Calculated properties

layered perovskite Ca$_3$Ti$_2$O$_7$ | DFT (r2SCAN) | low-frequency dielectric constant 72.0 [experimental value: static permittivity 46 (ceramic, microwave frequency)]
I4 Mn1 Sr1 [C2/m, monoclinic] | hybrid DFT (HSE06) | calculated E$_{gap}$ 3.85 eV
Bi1 Ca1 Ga1 O5 [C2/c, monoclinic] | hybrid DFT (HSE06) | ε$_{inf}$ 3.93 | optical index n 1.98 | birefringence magnitude 0.042 | reflectivity below the band gap 0.108 | optical polarizability 12.9 Å³ per formula unit
Hf1 N4 Nb1 Zr2 [P4/mmm, tetragonal], Bi incorporated on the Zr sublattice ($\mathrm{Bi_{Zr}}$), on 1 of 8 sublattice sites | DFT-PBEsol | substitution energy 7.89 eV
Ca2 Ge1 Ni3 [P6$_3$/mmc, hexagonal] | DFT (r2SCAN) | ΔE$_f$ -0.30 eV/atom
Au1 Br4 Tl1 [C2/m, monoclinic], -2.25% isotropic strain within the (010) plane | DFT (LDA) (remark: doubtful: differences from other cells or methods may come from unequal k-meshes, smearings or other settings) | wavenumber of the lowest-lying optical phonon at the Brillouin zone centre (negative if imaginary) 39.77 1/cm
AgCuZnSnTe4 [I-4] | hybrid DFT (HSE06) | calculated E$_g$ (direct) 0.92 eV | calculated band gap in the presence of spin-orbit coupling 0.66 eV
As1 Bi1 Cs2 Yb2 [P4mm, tetragonal] | r2SCAN+rVV10 | mean energy of the filled arsenic 4p states measured from the valence band edge -2.50 eV
Be1 Cl4 Li2 [Pnma, orthorhombic] | DFT (r2SCAN) | V/N 18.8 Å³ per atom
ordered MgSe$_{0.5}$S$_{0.5}$ [P-4m2, tetragonal] | hybrid DFT (HSE06) | calculated E$_{gap}$ 3.81 eV
Ge2 La1 Rh2 [P4/nmm, tetragonal] | DFT (r2SCAN) | small-sphere absorption in water over the 400–700 nm range 20 μm²/μm³ | small-sphere absorption in water over the 700–1350 nm range 6.1 μm²/μm³
C$_{10}$H$_{19}$Cl$_2$N$_5$O$_2$ [P-1, triclinic] | r2SCAN+rVV10 | average C Bader charge 0.60 e | average H Bader charge 0.24 e | average O Bader charge -1.26 e | average N Bader charge -1.31 e | average Cl Bader charge -0.77 e
C$_2$H$_2$N$_{10}$Rb$_2$ [P2$_1$/c, monoclinic] | hybrid DFT (HSE06) | calculated E$_{gap}$ 5.63 eV
Cu1 Ir1 Sr2 [R3m, rhombohedral] | r2SCAN+rVV10 | second-order elastic constant C$_{11}$ 89.1 GPa | second-order elastic constant C$_{12}$ 35.2 GPa | second-order elastic constant C$_{13}$ 10.6 GPa | second-order elastic constant C$_{33}$ 36.4 GPa | second-order elastic constant C$_{44}$ 4.7 GPa | second-order elastic constant C$_{14}$ 2.0 GPa
Au2 Te3 Y1 [C2/m, monoclinic] | r2SCAN+rVV10 | D(E$_F$) with spin-orbit interaction 0.38 per eV per atom
ordered In$_{0.625}$Ga$_{0.375}$As [Pmm2, orthorhombic], Pmm2-ordered, unlike-pair fraction 38% | SevenNet-l3i5 (machine-learned potential) (remark: without LO-TO splitting) | maximum zone-center phonon frequency (no LO-TO splitting) 227 1/cm
F2 Fe1 [Pbca, orthorhombic] | r2SCAN+U | Néel temperature T$_N$ 31 K | magnetic ordering temperature in the mean-field approximation 44 K | paramagnetic Curie–Weiss temperature -69 K | magnon energy bandwidth 7.2 meV | spin-wave velocity v$_{sw}$ (maximum) 2.8 km s⁻¹ | slowest magnon speed 1.4 km s⁻¹ [experimental value: F2 Fe1 (P42/mnm): highest magnon energy 9.79 meV (by inelastic neutron scattering); F2 Fe1 (phase not stated): Curie-Weiss temperature -117 K (body-centred tetragonal magnetic ion lattice); F2 Fe1 (rutile, P42/mnm): Néel temperature 78 K]
LiLa2HO3 [Immm] | DFT (r2SCAN) (remark: without LO-TO splitting) | maximum zone-center phonon frequency (no LO-TO splitting) 1348 1/cm
AuSnAs [P3m1], (11-20) surface, 9.8 Å film | BEEF-vdW | E$_{vac}$ − E$_F$ 4.82 eV
zinc-blende BSb | HSE06+D3 | calculated E$_g$ (direct) 3.75 eV | calculated band gap in the presence of spin-orbit coupling 1.08 eV | D$_{calc}$ 6.39 g/cm³ | decomposition energy (negative if stable) 282 meV/atom
Cr1 Fe2 [I4/mmm, tetragonal] | DFT (r2SCAN) | μ_0M_s 1.29 T | spin polarization of the density of states at the Fermi level 16 %
ordered CdS$_{0.25}$Se$_{0.75}$ [Pm, monoclinic], -0.8% isotropic strain within the (001) plane | hybrid DFT (HSE06) | maximum distance from S to its first-shell neighbors 2.570 Å | out-of-plane strain ε$_⊥$ for the (001) orientation 0.848 %
Mg1 O10 P2 Ti2 [P2$_1$/c, monoclinic], Al incorporated on the Mg sublattice ($\mathrm{Al_{Mg}}$), growth conditions most conducive to defect formation | r2SCAN with HSE06 band edges (remark: further charges may be stable) | formation energy with the Fermi level at midgap -0.93 eV
Cu1 F6 In1 Tl1 [Imma, orthorhombic] | DFT (r2SCAN) | magnitude of the spin contribution to the copper magnetic moment in the presence of SOC 0.76 Bohr magnetons
Co3 H8 N22 [P2$_1$/c, monoclinic] | DFT (r2SCAN) | net magnetic moment μ 0.27 μ_B/atom
ZrSe3 [Cmcm] | MGGAC | calculated min. direct gap 1.135 eV
K1 S3 Si1 Tl1 [C2/m, monoclinic] | r2SCAN+rVV10 | ΔE$_{hull}$ 0.0 meV/atom | cohesive energy (E$_{coh}$) 3.89 eV/atom | D$_{calc}$ 3.85 g/cm³ | SOC-corrected formation energy -0.976 eV/atom
Ir2 K3 O9 Zr1 [P6$_3$/mmc, hexagonal], temperature: 300 K | DFT (r2SCAN) | median mean free path (MFP) of heat-conducting phonons 25 nm | median group velocity v$_g$ of the heat carriers 2.9 km s⁻¹ | median lifetime of heat-carrying phonons 8.6 ps
As4 Cd1 La2 [Pm, monoclinic] | DFT (r2SCAN) | D$_{calc}$ 6.38 g/cm³ | decomposition energy (negative if stable) 32 meV/atom | cohesive energy (E$_{coh}$) 4.00 eV/atom | DOS at the Fermi level 0.11 per eV per atom
Ga1 P1 Si1 Sr2 [P2$_1$/m, monoclinic], O incorporated on the P sublattice ($\mathrm{O_{P}}$), growth conditions most conducive to defect formation | r2SCAN+rVV10 with HSE06 band edges (remark: further charges may be stable) | energy of formation for net charge +1 with the electron chemical potential at the VBM 0.65 eV | energy of formation for net charge 0 with the electron chemical potential at the VBM 1.07 eV
cubic Mn$_3$Ga [Fm-3m, cubic] | DFT (LDA) | orbital contribution to the magnetic moment of the most magnetic element 0.027 Bohr magnetons
In4Ti3Br12 [Cm] | r2SCAN+U+rVV10 (remark: has imaginary modes; may be too low, without LO-TO splitting) | high-frequency edge of the phonon DOS 290 1/cm